{"compound": "CdV₂O₄", "space_group": "Cmcm", "method": "PBEsol+DMFT", "remark": "not the ground state", "electronic specific heat coefficient [mJ/(mol K²)]": 39.431}
{"compound": "cristobalite-type boron arsenate (BAsO4)", "space_group": "I-4", "method": "first-order quasi-harmonic phonons in HSE06 (with r2SCAN's k-mesh correction)", "orientationally averaged CLTE at T = 300 K calculated with HSE06 [ppm/K]": 4.9, "mean linear thermal expansion coefficient from 300 to 1000 K calculated with HSE06 [ppm/K]": 7.1, "average Grüneisen parameter at 300 K (HSE06)": 0.38, "(∂P/∂T)_V at 300 K (HSE06) [MPa/K]": 0.77, "HSE06-calculated bulk modulus in the Reuss approximation at T = 300 K [GPa]": 52.6, "constant-pressure heat capacity Cp at 300 K (HSE06) [J/(mol K)]": 87.0, "lab value": "bulk modulus = 49 GPa (powder, high-pressure X-ray diffraction)"}
{"compound": "Mn₃TiSe₆", "space_group": "R3", "method": "DFT (r2SCAN)", "ΔE_hull [meV/atom]": 64, "cohesive energy [eV per atom]": 3.86, "density of states at the Fermi energy [per eV per atom]": 0.35, "Sommerfeld constant without mass enhancement [mJ/(mol K²)]": 8.3, "density ρ [g/cm3]": 5.34}
{"compound": "Ag₃Al", "space_group": "R3", "method": "DFT (r2SCAN)", "ΔE_hull [meV/atom]": 0.0, "cohesive energy [eV per atom]": 3.11, "density of states at the Fermi energy [per eV per atom]": 0.16, "Sommerfeld constant without mass enhancement [mJ/(mol K²)]": 1.48, "density ρ [g/cm3]": 8.68, "lab value": "Ag3Al (Mn type (cP20), P4332): density = 8.7 g/cm³"}